Computed values

We ran r2SCAN on Na2PtH6 (space group Fm-3m) and found that its mean atomic volume is 10.7 Å3/atom.

When LaZnSbO (space group P4/nmm) is calculated with r2SCAN, the mean atomic volume is 21.5 Å3/atom.

We ran PBE on Li8Al3Si5 (space group P-43m) and found that its mean atomic volume is 15.1 Å3/atom.

We ran r2SCAN+rVV10 on CuSbI (space group R-3m) and found that its mean atomic volume is 29.6 Å3/atom.

We ran r2SCAN on MnNi4Al (space group Cmcm) and found that its mean atomic volume is 11.3 Å3/atom.

When blue gold (AuIn2) (pressurized to 4 GPa) is calculated with PBE, the mean atomic volume is 23.4 Å3/atom. In experiments on AuIn2 (Fm-3m) at ambient pressure, the volume is 22.91 Å³/atom (diffraction).

When wurtzite ZnS (space group P63mc) (+3% biaxial strain in the (0001) plane) is calculated with revPBE+D3(BJ), the mean atomic volume is 20.5 Å3/atom. In the lab, unstrained ZnS (P63mc) shows a volume of 19.81 Å³/atom (diffraction).

We ran MACE-MPA-0 (machine-learned potential) on TiTaAl6 (space group C2/m) and found that its mean atomic volume is 15.4 Å3/atom.

When C2N4Se2 (space group C2/m) is calculated with r2SCAN+D4, the mean atomic volume is 15.9 Å3/atom.

When La5NiGa4 (space group P-1) is calculated with r2SCAN, the mean atomic volume is 27.0 Å3/atom.

When BaBiO2Br (space group P4/mmm) is calculated with r2SCAN+rVV10, the mean atomic volume is 22.1 Å3/atom.

We ran HSEsol on Cu2BH3S4 (space group P1) and found that its mean atomic volume is 13.1 Å3/atom.

We ran r2SCAN on wurtzite CdS (space group P6_3mc) and found that its mean atomic volume is 25.4 Å3/atom. In experiments on it, the volume is 25.12 Å³/atom (diffraction).

We ran r2SCAN on LiPd2Cu (space group P4/mmm) and found that its mean atomic volume is 13.1 Å3/atom.

We ran HSE06 on NaCu3TiSe4 (space group P-43m) and found that its mean atomic volume is 22.9 Å3/atom.

We ran r2SCAN+U on CoNbCl6 (space group R3) and found that its mean atomic volume is 25.5 Å3/atom.

We ran r2SCAN+D4 on Lu2SbO3Br3 (space group C2/m) and found that its mean atomic volume is 20.0 Å3/atom.

When D022-TiGa3 (-0.5% isotropic strain within the (001) plane) is calculated with rev-vdW-DF2, the mean atomic volume is 15.5 Å3/atom. Experimentally, unstrained TiGa3 (I4/mmm) has a volume of 15.75 Å³/atom (diffraction).

When SrBiO2Cl (space group I4mm) is calculated with HSE06, the mean atomic volume is 20.5 Å3/atom.

We ran SevenNet-0 (machine-learned potential) on ScFe3Mn3Sn6 (space group P6mm) (+1.5% biaxial strain in the (0001) plane) and found that its mean atomic volume is 17.9 Å3/atom.

When SnCl2F2 (space group Cmce) is calculated with r2SCAN+rVV10, the mean atomic volume is 22.4 Å3/atom.

When BaZnSn2S6 (space group P1) is calculated with r2SCAN+rVV10, the mean atomic volume is 25.1 Å3/atom.

When CaC2-type BaO2 is calculated with PBEsol, the mean atomic volume is 16.0 Å3/atom. Measurements on it find a volume of 16.33 Å³/atom (diffraction).

We ran r2SCAN on B2 YZn (space group Pm-3m) and found that its mean atomic volume is 22.7 Å3/atom. In experiments on it, the volume is 22.56 Å³/atom (diffraction).

When LaAu2 (space group I4/mmm) is calculated with r2SCAN, the mean atomic volume is 23.9 Å3/atom.

When ZnCu (space group Pmma) is calculated with SevenNet-0 (machine-learned potential), the mean atomic volume is 13.0 Å3/atom. Measurements on ZnCu (Pm-3m) find a volume of 12.77 Å³/atom (diffraction).

We ran PBEsol on elpasolite Cs2AgSbCl6 (+2.4% isotropic strain within the (111) plane) and found that its mean atomic volume is 30.1 Å3/atom. Experiment gives unstrained Cs2AgSbCl6 (Fm-3m) a volume of 30.32 Å³/atom (213 K, diffraction).

When half-Heusler MgAgSb is calculated with revTPSS, the mean atomic volume is 22.8 Å3/atom. Experimentally, MgAgSb (I-4c2) has a volume of 22.27 Å³/atom (diffraction).

When AcNbO4 (space group I41/a) is calculated with r2SCAN, the mean atomic volume is 15.3 Å3/atom.

We ran vdW-DF-cx on HfNF (space group P4/nmm) and found that its mean atomic volume is 13.1 Å3/atom.

When Ag2Ti2P2S11 (space group Pnma) is calculated with r2SCAN+rVV10, the mean atomic volume is 20.6 Å3/atom. When it is measured, the volume is 20.68 Å³/atom (293 K, diffraction).

When Ni6Ga2B (space group Fm-3m) is calculated with PBE, the mean atomic volume is 11.1 Å3/atom.